Computed values

Crystal	Space group	Case	Method	Result	experimental value
YAgCr2O8	#82	-	DFT-r2SCAN	ΔE_hull 7 meV/atom; E_coh per atom 5.16 eV per atom; calculated density 4.94 g/cm3	-
K3CuS2	#167	at 300 kelvin	r²SCAN+rVV10	lattice contribution to the thermal conductivity parallel to a 1.7 W/(m K); phonon thermal conductivity along b 1.7 W/(m K); lattice part of the thermal conductivity along c 2.2 W/(m K)	-
LaAg2PuO2Se2	P4mm	-	DFT-r2SCAN	shortest Pu–O distance 2.34 angstrom; shortest La–O distance 2.39 angstrom; shortest Ag–Se distance 2.76 angstrom	-
MoSiN3H (11-20) surface	#160	-	r²SCAN+D4	surface ionization potential (IP) 4.70 eV	-
LiFeAs	#129	-	DFT-r2SCAN	G 36.0 GPa; Young's modulus (Y) 87.3 GPa; Poisson ratio (ν) 0.21; calculated density 4.84 g/cm3; bulk modulus B 50.9 GPa; universal elastic anisotropy index 0.27	bulk modulus 57.3 GPa (powder, X-ray diffraction in a helium-loaded diamond anvil cell)
La3IrPt2 (100) surface	#12	6.9 Å thick film	DFT-r2SCAN	workfunction 3.23 eV	-
AlH3	#63	-	DFT-HSE06	high-frequency dielectric constant 3.56; refr. index 1.89; birefringence 0.026; below-gap reflectance 0.094; clamped-ion polarisability 4.29 Å³ per formula unit	-
Ca8AuAs5	#82	-	r²SCAN+rVV10	mean Bader charge on calcium atoms 1.39 e; mean Bader charge on gold atoms -1.15 e; mean Bader charge on arsenic atoms -2.00 e	-
trigonal GeSb4Te7	P-3m1	-	HSE06+D3	E_f -0.12 eV per atom	formation enthalpy -135.32 kJ/mol (layered tetradymite-like, 298 K, silver-saturated, extrapolated from 455-505 K, EMF of galvanic cells)
Fe6WO12	#148	-	DFT-r2SCAN	volume per atom 11.6 Å3/atom	-
Na3BiPu2S6	#12	-	DFT-r2SCAN	6s orbital population per Bi atom (occupied states) 2.0; occupied Bi 6s band centre relative to the VBM -10.40 eV; 6p orbital population per Bi atom (occupied states) 2.1; 6d orbital population per Pu atom (occupied states) 2.0; 5f orbital population per Pu atom (occupied states) 5.3; occupied Pu 5f band centre relative to the VBM -0.59 eV	-
cubic BaZrO3	-	diffusion of interstitial barium, ion charge: 2, path: the easiest	r²SCAN on a learned potential's paths	migration energy 0.87 eV	-
SrCrSi4O10	#130	at 300 kelvin	r²SCAN+U	median vg of heat-carrying phonons along the direction of lowest κ 2.0 km/s	-
Ba2CaGa2	#166	-	DFT-r2SCAN	5p orbital population per Ba atom (occupied states) 6.0; DOS-weighted average of E − EF over occupied Ba 5p states -13.70 eV; 4s orbital population per Ga atom (occupied states) 1.5; DOS-weighted average of E − EF over occupied Ga 4s states -5.37 eV; 4p orbital population per Ga atom (occupied states) 3.0; DOS-weighted average of E − EF over occupied Ga 4p states -1.00 eV	-
Zr3C2	R-3m	-	DFT-r2SCAN	volume per atom 15.7 Å3/atom	-
V6FeGa	#200	-	DFT-r2SCAN	theoretical band-gap energy 0.00 eV	-
Ni2CuAl	#123	-	DFT (LDA)	E_f -0.44 eV per atom	Ni2CuAl (alloy, Pm-3m): formation enthalpy -155.6 kJ/mol, or -0.4032 eV/atom (high-temperature direct reaction calorimetry)
Sc4PdNi2Cu	#166	+4.5% [0001]/[1-100] shear strain	PBEsol+DMFT	largest persistent d-electron local moment in the paramagnet 0.062 μB; largest instantaneous d-shell magnetic moment 1.012 μB; effective mass enhancement 1.091	-
Nd3Ga5O12 garnet	-	-	DFT-r2SCAN	elastic stiffness constant C11 281 GPa; elastic stiffness constant C12 114 GPa; elastic stiffness constant C44 84.0 GPa	C11 277.8 GPa (garnet), C12 111.5 GPa (garnet), C44 83.85 GPa (garnet, single crystal)
half-Heusler TaRuSb(110)/cubic AlP(110) stack	-	-	r²SCAN+rVV10	work of separation per unit area 1.72 J/m2; minimum distance across the interface d_min 2.40 angstrom; dipole-induced potential shift at the interface -0.689 eV	-
Zr10Sn7	#162	-	DFT-r2SCAN	plasma frequency ωp 2.17 eV; rms band velocity at the Fermi level 2.74 ×10⁵ m/s; ρ·λ 30.8 ×10⁻¹⁶ Ω m²; plasma frequency along the direction where it is lowest 1.60 eV; largest principal plasma frequency 2.99 eV; product of resistivity and electron mean free path along the most favourable axis 17.7 ×10⁻¹⁶ Ω m²	-
SrAl4O7	#15	p-type transport	HSE06 with spin–orbit coupling	Seebeck coefficient α for a doping density of 1e+18/cm³ at 900 K 732 μV K⁻¹; Seebeck coefficient α for a doping density of 1e+19/cm³ at 900 K 533 μV K⁻¹; Seebeck coefficient α for a doping density of 1e+20/cm³ at 900 K 334 μV K⁻¹; Seebeck coefficient α for a doping density of 1e+21/cm³ at 900 K 123 μV K⁻¹	-
NiRhPdGa	#216	-2% (001) biaxial strain	PBEsol+DMFT	largest persistent d-electron local moment in the paramagnet 0.681 μB; largest instantaneous d-shell magnetic moment 1.166 μB	-
Li2EuSiO4	I-42m	-	DFT-r2SCAN	magnetic moment 0.88 μB/atom	-
HfZr2Pt4Sb4	I-42m	electrons	HSE06 with spin–orbit coupling	maximum power factor divided by relaxation time at room temperature with a Seebeck coefficient magnitude of at least 100 μV/K 2.5 ×10¹⁰ W/(m K² s); maximum power factor divided by relaxation time at 600 K with a Seebeck coefficient magnitude of at least 100 μV/K 26 ×10¹⁰ W/(m K² s)	-
YNiZn2	#63	-	DFT-r2SCAN	DOS at the Fermi level 0.58 per eV per atom	-
Rb2SCl6	#225	in the Rb2SeCl6 lattice	DFT (LDA)	lowest zone-center optical phonon frequency (negative if imaginary) 56.25 cm⁻¹; ε∞ (isotropic average) 4.066; polarization-averaged long-wavelength refractive index 2.016; birefringence (ne − no) 0.000	-
AlB2	P6/mmm	+0.5% uniaxial strain along [0001]	OFR2	volume per atom 8.6 Å3/atom	-
Ti3VSb2(PO4)6	#146	-	r²SCAN+U	depth of the opposite-spin VBM below the overall VBM 0.74 eV; E_CBM(opposite spin) − E_CBM 0.08 eV	-
ScGeSe	#129	spin-orbit: if heavy	phonons alone in r²SCAN, at 300 K	phonon-limited electrical resistivity at room temperature (r2SCAN, including any spin-orbit correction) 24.46 μΩ-cm; electron mean free path λ at room temperature (r2SCAN, with any SOC correction) 6.7 nm	-
tetragonal SrC2	#139	-	DFT-r2SCAN	theoretical band-gap energy 2.01 eV	-
Ag3Pd3GaO8	C2/m	-	DFT-r2SCAN	plasma frequency ωp 0.28 eV; rms band velocity at the Fermi level 1.21 ×10⁵ m/s; ρ·λ 844 ×10⁻¹⁶ Ω m²; plasma frequency along the direction where it is lowest 0.20 eV; largest principal plasma frequency 0.32 eV; product of resistivity and electron mean free path along the most favourable axis 658 ×10⁻¹⁶ Ω m²	-